rev-vdW-DF2 predicts that (PCl₃)(PI₃) in P31m, #157 has a formation energy per atom of -0.4 eV/atom.
r²SCAN gives NbIrSn in F-43m a crystal density of 11.24 g/cm^3, a formation energy with respect to competing phases of -242 meV atom⁻¹ and a cohesion energy of 6.26 eV/atom.
r²SCAN gives SrYNiCoO₅ in P4mm, #99 a maximum atomic magnetic moment μ_max of 2.52 μB, a μ_0M_s of 0.00 T, a magnitude of the spin polarization at the Fermi level of 0.0 % and an energetic preference for ferromagnetism over the lowest-lying alternative ordering of -148 meV per magnetic atom.
RPBE predicts that PdNiSi₂(100) surface in Pmn2₁, #31 (10.2 Å thin film) (remark: doubtful: it includes the strain energy of another functional's geometry) has a γ_surf of 1.4 J/m^2.
VASP (RPBE) predicts that the Os(0001) surface under +1% strain at 25 °C and 10 Pa (remark: counted from water less hydrogen) has an energy of oxygen in the adsorbed state of 0.00 eV.
r²SCAN predicts that CaWAs₂ in P6₃/mmc, #194 has a crystal density of 7.70 g/cm^3, a formation energy with respect to competing phases of 79 meV atom⁻¹ and a cohesion energy of 4.55 eV/atom.
PBEsol gives hexagonal tungsten carbide ([0001] axis strained uniaxially by +2.4%) an avg. transverse strain ε_T of -0.426 %.
LDA predicts that rock-salt strontium sulphide in Fm-3m, #225 has a V/N of 26 Å³ per atom. In the lab, SrS (Fm-3m) shows a volume of 27.26 Å³/atom (diffraction).